ZnBeTe2 in Pmn21 by GGA-PBEsol => transverse acoustic velocity vT in polycrystalline form 2.376 km s⁻¹, θD^el 269.6 K
Hg3Te2Br2 in I213 by r2SCAN with spin–orbit coupling => bandgap (r2SCAN, SOC included) 1.88 eV; vs measured: band gap = 2.5 eV
Mo3Fe4O15 in P3 by r2SCAN+U => K0 50 GPa
HfTiMoZn in F-43m by r²SCAN => theoretical VBM–CBM gap 0.0 eV
barium tungstate in P21/c, F_{O}, crystallographic site 4e, x/a = 0.14, y/b = 0.75, z/c = 0.71 by r2SCAN with HSE06 band edges (remark: further charges may be stable) => zero-phonon energy for hole capture at a centre of charge 0 3.82 eV, Franck–Condon relaxation energy on hole trapping by the 0 charge state 0.99 eV, mean phonon energy Eph for capture of a hole by the 0 charge state 72 meV, lower-bound Huang-Rhys factor for capture of a hole by the defect with charge 0 13.7, classical activation barrier to radiationless hole capture at a centre of charge 0 2.02 eV, emission maximum assuming radiative hole capture by a center of charge 0 2.83 eV
GaBa2AsTe5 in Cmc21 by r2SCAN+rVV10 => Vzz(Ga) -2.24 ×10²¹ V/m², EFG asymmetry (Ga) 0.63, size of the Ga NMR quadrupolar coupling CQ 9.28 MHz, highest Ga NQR frequency 4.94 MHz, Vzz(As) -7.41 ×10²¹ V/m², EFG asymmetry (As) 0.51
SrSi7N10 in Pc, absolute temperature 600 K by r²SCAN => κL along a in a single 100 nm grain 2.5 W/(m K), b-axis lattice thermal conductivity of a single 100 nm grain 2.5 W/(m K), lattice thermal conductivity along the c axis within a single 100 nm grain 3.3 W/(m K)
monoclinic hafnium oxide, V_{O}, crystallographic site 4e, x/a = 0.43, y/b = 0.17, z/c = 0.66 by r2SCAN with HSE06 band edges (remark: further charges may be stable) => (−2/−1) charge transition level above the VBM 5.50 eV, (−2/−1) charge transition level below the CBM 0.19 eV